crystal & symmetry & case & theory & remark & result & measured \\
\hline
AgSbS & #62 & - & SevenNet-l3i5 (machine-learned potential) & without LO-TO splitting & highest-frequency Γ mode without LO–TO splitting 323 cm^-1 & - \\
Sr2MgBr6 & P21/c & - & r²SCAN+rVV10 & - & Br 4p orbital occupancy per atom 5.8; bromine 4p band centre (filled states only, valence band top at zero) -1.38 eV & - \\
SrCaMgF6 & P-31c & electrons & r²SCAN+SOC & - & Seebeck coefficient (1e+18 cm⁻³ doping, 900 K) -563 μV K⁻¹; Seebeck coefficient (1e+19 cm⁻³ doping, 900 K) -366 μV K⁻¹; Seebeck coefficient (1e+20 cm⁻³ doping, 900 K) -182 μV K⁻¹ & - \\
BN/WTeSe heterobilayer & - & - & HSE06 with r²SCAN's spin-orbit shift & - & calculated band gap E$_g$ of WTeSe 1.49 eV; calculated band gap E$_g$ of BN 5.65 eV & - \\
Ca2Ni3PtAs4 & P-4m2 & - & r2SCAN & - & bulk modulus B$_0$ 113 GPa & - \\
NaCdI$_3$ & #148 & +2% biaxial strain in the (0001) plane, other dimensions held & HSE06 & - & conduction-band effective mass 0.29 m_0 & - \\
C16H10O10Zn2 & P-1 & - & r²SCAN+rVV10 & - & single-crystal elastic constant C24 -3.3 GPa; single-crystal elastic constant C25 2.7 GPa; single-crystal elastic constant C26 -10.8 GPa; single-crystal elastic constant C34 3.8 GPa; single-crystal elastic constant C35 19.8 GPa; single-crystal elastic constant C36 4.0 GPa & - \\
orthorhombic NiGe(001)/SiO$_2$(110) (I$\bar{4}$2d) & - & - & r²SCAN+rVV10 with HSE06 band edges & this method failed a lab check: a barrier's change between two metals on one substrate & n-SBH 3.43 eV; p-SBH 4.40 eV & - \\
HoTm$_5$N$_6$ & #12 & - & r2SCAN & - & m*$_{DOS}$ (electrons) 0.59 m_0; conduction band effective density of states N$_c$ at 300 K 1.1e+19 cm^-3; energy separation between the two lowest conduction bands 1.62 eV; m$_h$ 0.47 m_0; m*$_{DOS}$,h 1.1 m_0; effective valence band density of states (300 K) 3.1e+19 cm^-3 & - \\
SiO2 & P21/c & -2% biaxial strain in the (001) plane & r2SCAN & doubtful & frequency of the lowest Γ-point optical mode (negative values denote imaginary frequencies) 29.00 cm^-1 & - \\
WNi4 & I4/m & +2% uniaxial strain along [100] & BLYP & - & average volume per atom 12.3 Å^3/atom & unstrained WNi4 (I4/m): volume = 11.67 Å³/atom (diffraction) \\
Fe7Co & Im-3m & - & PBEsol & - & 300 K current-weighted mean free path of conduction electrons 12 nm; spin polarisation of the current towards the majority spin 27 % & - \\
NaOs(PO$_4$)$_2$ & #12 & - & r2SCAN & - & E(VB) − E(VB−1) in the spin channel of the valence-band maximum 0.05 eV & - \\
C$_3$H$_{10}$I$_3$NO$_3$Pb & #5 & - & r²SCAN+rVV10 shifted to the HSE06 gap & - & index of refraction at 589 nm along a principal axis tilted 16° from a 2.07; refractive index at 589 nm at 13° to the c axis 2.12; refractive index for 589 nm light polarised parallel to the b-axis 2.37 & - \\
La3Mn2N6 & I4/mmm & - & r2SCAN & - & intraband plasma frequency 2.64 eV; root mean square (RMS) electron velocity on the Fermi surface 3.21 ×10⁵ m/s; figure of merit ρ$_{0λ}$ 25.3 ×10⁻¹⁶ Ω m²; lowest Drude plasma frequency 0.27 eV; ħω_p (max) 3.23 eV; ρ$_{0λ}$ along the best axis 17.0 ×10⁻¹⁶ Ω m² & - \\
triclinic CeAg₂ZnF₈ & P1̄ & - & r2SCAN & - & m*$_{DOS}$ (electrons) 21 m_0; conduction band effective density of states N$_c$ at 300 K 2.4e+21 cm^-3; energy separation between the two lowest conduction bands 0.02 eV; m$_h$ 17 m_0; m*$_{DOS}$,h 18 m_0; effective valence band density of states (300 K) 2e+21 cm^-3 & - \\
YCu$_2$Au$_4$ & #139 & - & r2SCAN & - & N_4d(E$_F$) of Y in states/(eV·Y atom) 1.05; N_3d(E$_F$) of Cu in states/(eV·Cu atom) 0.17; N_5d(E$_F$) of Au in states/(eV·Au atom) 0.070 & - \\
Ca$_{3}$EuI$_{2}$N$_{2}$ & Pm & - & r2SCAN & - & I 5p orbital occupancy per atom 5.5; iodine 5p band centre (filled states only, valence band top at zero) -5.10 eV & - \\
CaCuIn & #189 & - & r2SCAN & - & single-crystal elastic constant C11 95.4 GPa; single-crystal elastic constant C12 31.4 GPa; single-crystal elastic constant C13 45.7 GPa; single-crystal elastic constant C33 68.6 GPa; single-crystal elastic constant C44 37.4 GPa & - \\
LaAuGe & #186 & - & r2SCAN & - & intraband plasma frequency 1.55 eV; root mean square (RMS) electron velocity on the Fermi surface 3.32 ×10⁵ m/s; figure of merit ρ$_{0λ}$ 86.6 ×10⁻¹⁶ Ω m²; lowest Drude plasma frequency 0.94 eV; ħω_p (max) 1.77 eV; ρ$_{0λ}$ along the best axis 68.6 ×10⁻¹⁶ Ω m² & - \\
YNi$_4$As$_2$ & #136 & isolated Al solute atom & r2SCAN & it replaces Ni; with a chemical potential of 0.0 eV for the replaced atom & ΔH$_{sol}$ (elemental solute reference) -0.32 eV & - \\
non-crystalline Co$_{64}$P$_{22}$Nb$_{14}$ & - & - & r2SCAN & a learned potential made the glass & harmonic heat capacity at 500 K 0.416 kJ/(kg K); harmonic heat capacity at 600 K 0.421 kJ/(kg K) & - \\
Ti$_4$GaC$_2$ & #194 & (0001) surface plane & r²SCAN+rVV10 & - & E$_{vac}$ − E$_F$ 4.82 eV & - \\
IrP$_2$ & #14 & Si$_\text{P}$, site 4e at 0.34 0.62 0.13 & DD-RSH-CAM & - & (0/-1) level relative to the valence band maximum 0.02 eV; (0/-1) level's depth below the conduction band minimum 0.92 eV & - \\
film of TiN(001) on α-cristobalite-type SiO$_2$(001) & - & - & r²SCAN+rVV10 with HSE06 band edges & - & n-SBH 2.23 eV & - \\
LaIrO$_3$ & #62 & - & r2SCAN & - & ΔE$_f$ -2.23 eV per atom & - \\
Si$_{0.63}$Ta$_{0.37}$O$_{1.814}$N$_{0.247}$ glass & - & - & r2SCAN & a learned potential made the glass & formation energy per atom -2.652 eV per atom & - \\
SbAs & #166 & - & r²SCAN+rVV10 & - & N_5s(E$_F$) of Sb in states/(eV·Sb atom) 0.017; N_5p(E$_F$) of Sb in states/(eV·Sb atom) 0.051; N_4s(E$_F$) of As in states/(eV·As atom) 0.012; N_4p(E$_F$) of As in states/(eV·As atom) 0.052 & - \\
GaGeSe & #166 & - & a fit to the RPA's screening (on r²SCAN's bands) & - & screening wavenumber 1.19 Å⁻¹ & - \\
Li6CrBr8 & I4/mmm & - & HSE06 & - & maximum absolute local magnetic moment on Cr (atomic-sphere integration) 3.59 Bohr magnetons & - \\
film of Pb(111) on B-terminated MoB$_2$(0001) & - & - & r²SCAN+rVV10 & - & work of separation W$_{sep}$ 1.47 J/m^2; W$_{adh}$ (upper limit 2 × metal surface energy) 0.93 J/m^2; contact angle θ 0 degrees; equilibrium interfacial distance d$_0$ 2.60 Å & - \\
C$_{32}$H$_{32}$Br$_2$N$_4$Pd & #2 & - & HSE06 & - & calculated direct band gap 3.74 eV; calculated band gap with SOC 3.66 eV & - \\